Computed values

| Crystal | Space group | measured | Theory | Remark | Result |
|---|---|---|---|---|---|
| DyCoO3 | Pnma | - | r2SCAN+U | 4f levels left out | distance to the convex hull 0.0 meV per atom; mass per unit volume 8.77 g/cc |
| K4PtP2S8 | #2 | - | r2SCAN+rVV10 | - | distance to the convex hull 0.0 meV per atom; atomisation energy per atom 3.76 eV atom⁻¹; mass per unit volume 2.92 g/cc; formation energy E_f calculated with spin–orbit coupling (SOC) -0.986 eV atom⁻¹ |
| mercurous bromide (HgBr) | #139 | density 7.51 g/cm³, formation enthalpy -206.9 kJ/mol for Hg2Br2, or -0.5361 eV/atom (compiled standard thermodynamic table) | r2SCAN+rVV10 | - | distance to the convex hull 0.0 meV per atom; atomisation energy per atom 1.60 eV atom⁻¹; mass per unit volume 7.80 g/cc; formation energy E_f calculated with spin–orbit coupling (SOC) -0.484 eV atom⁻¹ |
| YPoBr | Pmmn | - | r2SCAN+rVV10 | - | distance to the convex hull 28 meV per atom; atomisation energy per atom 4.43 eV atom⁻¹; mass per unit volume 5.80 g/cc; formation energy E_f calculated with spin–orbit coupling (SOC) -1.600 eV atom⁻¹ |
| K3IBr6 | #14 | - | r2SCAN+rVV10 | - | distance to the convex hull 48 meV per atom; atomisation energy per atom 2.49 eV atom⁻¹; mass per unit volume 3.32 g/cc; formation energy E_f calculated with spin–orbit coupling (SOC) -1.182 eV atom⁻¹ |
| Ag2WTe4O12 | C2/c | - | r2SCAN | - | distance to the convex hull 0.0 meV per atom; atomisation energy per atom 4.20 eV atom⁻¹; mass per unit volume 6.51 g/cc; formation energy E_f calculated with spin–orbit coupling (SOC) -1.187 eV atom⁻¹ |
| C15H12N2O | #2 | - | r2SCAN+rVV10 | - | distance to the convex hull 209 meV per atom; atomisation energy per atom 5.24 eV atom⁻¹; mass per unit volume 1.39 g/cc |
| Li3AgTh2Te6 | #12 | - | r2SCAN+rVV10 | - | distance to the convex hull 42 meV per atom; atomisation energy per atom 4.11 eV atom⁻¹; mass per unit volume 6.46 g/cc; formation energy E_f calculated with spin–orbit coupling (SOC) -1.123 eV atom⁻¹ |
| K3IF8 | #139 | - | r2SCAN | - | distance to the convex hull 20 meV per atom; atomisation energy per atom 3.24 eV atom⁻¹; mass per unit volume 3.30 g/cc; formation energy E_f calculated with spin–orbit coupling (SOC) -2.333 eV atom⁻¹ |
| Rb3DySc2Te6 | #12 | - | r2SCAN+rVV10 | 4f levels left out | distance to the convex hull 4 meV per atom; mass per unit volume 5.09 g/cc |
| Rb2TlSbF6 | R3 | - | r2SCAN | - | distance to the convex hull 62 meV per atom; atomisation energy per atom 3.72 eV atom⁻¹; mass per unit volume 4.93 g/cc; formation energy E_f calculated with spin–orbit coupling (SOC) -2.555 eV atom⁻¹ |
| K2AgIrCl6 | #148 | - | r2SCAN+rVV10 | - | distance to the convex hull 13 meV per atom; atomisation energy per atom 3.42 eV atom⁻¹; mass per unit volume 4.08 g/cc; formation energy E_f calculated with spin–orbit coupling (SOC) -1.374 eV atom⁻¹ |